Task: estimate the hybrid DFT (HSE06) result for inverse Heusler Mn2RuSn (space group F-43m) (-1.5% biaxial strain in the (111) plane) (remark: without LO-TO splitting).
Answer: top zone-centre optical mode 253 cm^-1

Q: What does DFT (r2SCAN) give for a-Si63H37 (at.%, 2.067 g/cm3) (remark: a learned potential made the glass)?
A: The total dielectric constant (electronic + ionic) is 11.2.

Q: What does PET-OMAD-S (machine-learned potential) give for monoclinic strontium indium arsenide Sr3In2As4 (space group C2/m, #12)?
A: The ΔH_f is -0.81 eV atom⁻¹.

Q: What does r²SCAN+U+rVV10 give for rhombohedral NiTeF2 (space group R-3m, #166)?
A: The interband part of Im ε(ω) at a photon energy of 0.5 eV is 0.00, the interband part of Im ε(ω) at a photon energy of 0.75 eV is 0.00, the interband part of Im ε(ω) at a photon energy of 1 eV is 0.00, the interband part of Im ε(ω) at a photon energy of 1.25 eV is 0.00, the interband part of Im ε(ω) at a photon energy of 1.5 eV is 0.02 and the interband part of Im ε(ω) at a photon energy of 2 eV is 0.20.

Task: estimate the r²SCAN shifted to the HSE06 gap result for monoclinic Li3Mg2BrO6 (space group C2/m, #12).
Answer: n_c(589 nm) 2.37, refractive index n at 589 nm for polarisation normal to (100) 2.43 and refractive index n_b at 589 nm 2.44

Task: estimate the DFT (r2SCAN) result for YCuW2O8 (space group P2/c).
Answer: minimum tungsten–oxygen bond distance d_min 1.79 Å, minimum copper–oxygen bond distance d_min 2.03 Å and minimum yttrium–oxygen bond distance d_min 2.22 Å

Q: What does DFT (r2SCAN) give for Hf2Ti4In3N3 (space group C2/c)?
A: The ħω_p is 2.71 eV, the rms band velocity at the Fermi level is 2.97 ×10⁵ m/s, the ρλ is 21.3 ×10⁻¹⁶ Ω m², the minimum plasma frequency is 2.64 eV, the largest principal plasma frequency is 2.76 eV and the resistivity–mean free path product along the best axis is 19.5 ×10⁻¹⁶ Ω m².

Q: What does r²SCAN+U give for orthorhombic barium nickel oxide Ba3NiO4 (space group Pmmm, #47)?
A: The net spin moment is 0.00 μB/atom.

Task: estimate the DFT (r2SCAN) result for monoclinic lithium erbium tungsten oxide LiErW2O8 (space group P2/c, #13) (remark: 4f levels left out).
Answer: energy above the ground-state hull 0.0 meV atom⁻¹, mass density 7.75 g/cm³ and formation energy E_f calculated with spin–orbit coupling (SOC) -2.743 eV atom⁻¹

Task: estimate the DFT (r2SCAN) result for Mg4Zn3CdSe8 (space group C2) (+3% uniaxial strain along [001]).
Answer: directional harmonic mean hole mass ⟨1/m_h*⟩⁻¹ 0.440 m0, total energy per atom referenced to zero strain 3.704 meV atom⁻¹ and σ (uniaxial, tension positive) 1.585 GPa

Task: estimate the hybrid DFT (HSE06) result for tetragonal sodium lithium nickel silicide Na2Li2Ni2Si17 (space group I4_1/amd, #141) (no spin).
Answer: mass density 2.73 g/cm³

Task: estimate the DFT (r2SCAN) result for monoclinic ordered In0.125Al0.875N (space group Cm, #8).
Answer: B/G 1.70, longitudinal wave velocity 9.51 km s⁻¹, transverse wave speed c_T 5.46 km s⁻¹, average speed of sound 6.06 km s⁻¹, T_D 812 K and κ_ph,min 2.3 W/mK

Q: What does r²SCAN shifted to the HSE06 gap give for monoclinic CsCdPO4 (space group P2_1, #4)?
A: The refractive index n (λ → ∞) is 1.64, the high-frequency dielectric constant ε_∞ is 2.70, the index of refraction n for 589 nm light is 1.66, the long-wavelength birefringence is 0.012, the birefringence Δn at 589 nm is 0.013 and the Abbe's number is 56.

Q: What does DFT (r2SCAN) give for CsMgScF6 (space group Imma)?
A: The conduction-band density-of-states effective mass is 16 m0, the electron effective density of states (Nc) at room temperature is 1.6e+21 cm^-3, the CB1–CB2 separation is 0.01 eV, the hole effective mass is 21 m0, the valence-band density-of-states effective mass is 12 m0 and the valence-band effective DOS at room temperature is 1.1e+21 cm^-3.

Task: estimate the r²SCAN+rVV10 result for rhombohedral MgC2S2O6F6 (space group R-3, #148).
Answer: electron effective mass m* 1.00 m0

Task: estimate the r²SCAN+U result for orthorhombic strontium lanthanum cobalt oxide SrLaCoO4 (space group Cmcm, #63).
Answer: second-order elastic constant C11 286 GPa, second-order elastic constant C12 90.1 GPa, second-order elastic constant C13 113 GPa, second-order elastic constant C22 293 GPa, second-order elastic constant C23 95.0 GPa and second-order elastic constant C33 283 GPa

Q: What does HISS give for MoSi5C6 (space group P3m1)?
A: The volume is 10.5 Å³ per atom.

Q: What does hybrid DFT (HSE06) give for orthorhombic praseodymium dysprosium sulfide PrDyS3 (space group Pnma, #62) (remark: 4f levels left out)?
A: The computed minimum direct band gap is 1.49 eV.

Task: estimate the r²SCAN+U result for CrUO4 (space group Pbcn).
Answer: square root of the a-axis mean-square displacement of O at 298 K 0.082 Å, rms displacement of O along the b axis at 298 K 0.079 Å and root mean square atomic displacement (O, ∥ c, 298 K) 0.079 Å

Task: estimate the DFT (r2SCAN) result for Sr2Cu4Sn3Ge (space group P-4m2).
Answer: hyperbolic bandwidth 0.00 eV and avg. Im ε_inter for λ from 800 to 2500 nm 27

Q: What does r²SCAN + spin-orbit coupling give for holes in Ti2Pt2InBi (space group I-42d) (remark: The undoped crystal's own electrons and holes change the coefficient by 10 μV/K or more up to 10¹⁸ per cm³ at 600 K and up to 10¹⁹ at 900 K, and the second set's often at heavier doping and lower temperature too. Those values hang on the gap, and on giving electrons and holes the same relaxation time)?
A: The Seebeck coefficient at 900 K and a carrier concentration of 1e+18 cm⁻³ is 219 uV/K, the Seebeck coefficient at 900 K and a carrier concentration of 1e+19 cm⁻³ is 383 uV/K, the Seebeck coefficient at 900 K and a carrier concentration of 1e+20 cm⁻³ is 352 uV/K and the Seebeck coefficient at 900 K and a carrier concentration of 1e+21 cm⁻³ is 164 uV/K.

Q: What does DFT (PBEsol) give for tetragonal rubidium calcium magnesium antimonide Rb2CaMgSb2 (space group P-4m2, #115) (remark: doubtful)?
A: The average high-frequency dielectric constant is 7.077, the directionally averaged lattice thermal conductivity κ_L at room temperature is 1.515 W/mK, the κ_ph(300 K) perpendicular to the c axis is 1.786 W/mK, the c-axis component of the lattice thermal conductivity tensor at room temperature is 0.971 W/mK, the directionally averaged lattice thermal conductivity at room temperature without isotope scattering is 1.532 W/mK and the direction-averaged n(0) is 2.660.

Q: What does r²SCAN+rVV10 and r²SCAN give for hexagonal lithium barium phosphide LiBaP (space group P6_3/mmc, #194)?
A: The α_h is 1.28, the hole polaron binding energy is 40 meV, the h⁺ polaron eff. mass is 0.61 m0 and the mean LO phonon frequency ω_LO is 31 meV.

Q: What does r²SCAN+rVV10 give for triclinic US2O9 (space group P-1, #2)?
A: The mass density is 4.49 g/cm³, the ΔE vs. competing phases is -22 meV atom⁻¹ and the energy of cohesion is 5.15 eV atom⁻¹.

Experiment gives BaMg2Si2 (I4/mmm) a volume of 23.98 Å³/atom (diffraction).
Q: What does SCAN+rVV10 give for tetragonal barium magnesium silicide BaMg2Si2 (space group I4/mmm, #139)?
A: The volume is 23.5 Å³ per atom.

Q: What does DFT (r2SCAN) give for Sc3Al2N5 (space group R-3m) (+1% biaxial strain in the (0001) plane)?
A: The total energy per atom referenced to zero strain is 3.529 meV atom⁻¹ and the average in-plane stress (tensile positive) is 5.476 GPa.

Task: estimate the DFT (r2SCAN) result for tetragonal intermetallic Mg2Pt9Au (space group P4/mmm, #123).
Answer: ΔH_f -0.41 eV atom⁻¹

Task: estimate the r²SCAN+rVV10 with HSE06 band edges result for the Ba_{K} defect in triclinic potassium aluminum phosphide K3AlP2 (space group P-1, #2) (site 2i at 0.31 0.76 0.18, in the growth that favours it most) (remark: further charges may be stable).
Answer: defect formation energy E^f for a mid-gap Fermi level 0.02 eV

Task: estimate the DFT (r2SCAN) result for Cu2CoGeSe4 (space group I-4).
Answer: EFG V_zz (Co) -1.77 ×10²¹ V/m², quadrupole asymmetry parameter for cobalt 0.02, Co NQCC (absolute value) 18.0 MHz, max. NQR freq. (Co) 3.86 MHz, EFG V_zz (Ge) -0.21 ×10²¹ V/m² and quadrupole asymmetry parameter for germanium 0.20

Q: What does r²SCAN+U give for a neutral O vacancy in Ba2Ti13O22 (space group P21) (site 2a at 0.38 0.16 0.63, O-rich)?
A: The change in net magnetisation is 0.0 μ_B.

Q: What does DFT (r2SCAN) give for tetragonal intermetallic MgAu6In (space group I4/mmm, #139)?
A: The ħω_p is 7.62 eV, the rms band velocity at the Fermi level is 11.2 ×10⁵ m/s, the ρλ is 9.87 ×10⁻¹⁶ Ω m², the minimum plasma frequency is 6.85 eV, the largest principal plasma frequency is 7.97 eV and the resistivity–mean free path product along the best axis is 9.25 ×10⁻¹⁶ Ω m².

Q: What does r²SCAN shifted to the HSE06 gap give for monoclinic LiEuB3S6 (space group Cc, #9)?
A: The computed absorption onset relative to the band gap is 0.02 eV, the direct optical absorption onset E_onset at 10 μm⁻¹ is 2.61 eV, the direct-transition absorption coefficient α(589 nm) is 0.00 per μm and the maximum theoretical PV efficiency for a 0.5-micrometer-thick absorber (direct absorption only) is 10.3 %.